Compound  Symmetry  Theory  Result  lab value
Cr4GeS8  No. 216  r2SCAN meta-GGA  largest atomic magnetic moment 2.57 Bohr magnetons; magnetization 0.00 T; energy of the lowest non-ferromagnetic order relative to the ferromagnetic state -18 meV per magnetic atom  -
LiLaTc2O6  No. 146  HSE06 hybrid DFT  largest atomic magnetic moment 1.60 Bohr magnetons; magnetization 0.00 T; energy of the lowest non-ferromagnetic order relative to the ferromagnetic state -238 meV per magnetic atom  -
Sc4Co3Ru  No. 229  r2SCAN meta-GGA  largest atomic magnetic moment 1.13 Bohr magnetons; magnetization 0.00 T; abs((N_↑ − N_↓)/(N_↑ + N_↓)) at E_F 0.00 %; energy of the lowest non-ferromagnetic order relative to the ferromagnetic state -7 meV per magnetic atom  -
tetragonal FeS  -  r2SCAN+rVV10  largest atomic magnetic moment 2.93 Bohr magnetons; magnetization 0.00 T; energy of the lowest non-ferromagnetic order relative to the ferromagnetic state -368.8 meV per magnetic atom  FeS (P-62c): ordered moment = 3.21 μB (for Fe)